DFT results

When ThSi (space group I41/amd) is calculated with revTPSS, the atomic volume is 24 Å³ per atom. In the lab, ThSi (Pnma) shows a volume of 24.08 Å³/atom (diffraction).
When FrVP2S7 (space group C2) is calculated with r2SCAN+rVV10, the atomic volume is 25 Å³ per atom.
We ran DFT (r2SCAN) on Cs3HgH5 (space group I4/mcm) and found that its atomic volume is 25 Å³ per atom.
We ran PET-OMat-S (machine-learned potential) on CuAlS2 (space group P-4m2) and found that its atomic volume is 19 Å³ per atom. Experimentally, CuAlS2 (I-42d) has a volume of 18.57 Å³/atom (diffraction).
We ran hybrid DFT (HSE06) on KNaZnS2 (space group C2/c) and found that its atomic volume is 25 Å³ per atom.
We ran DFT (r2SCAN) on FeNi2Cu (space group P4/mmm) and found that its atomic volume is 11 Å³ per atom.
We ran SG4 on Ga2AlN2As (space group P3m1) (at 2 GPa) and found that its atomic volume is 14 Å³ per atom.
When Ga5N3P2 (space group R-3m) is calculated with DFT (PBEsol), the atomic volume is 12 Å³ per atom.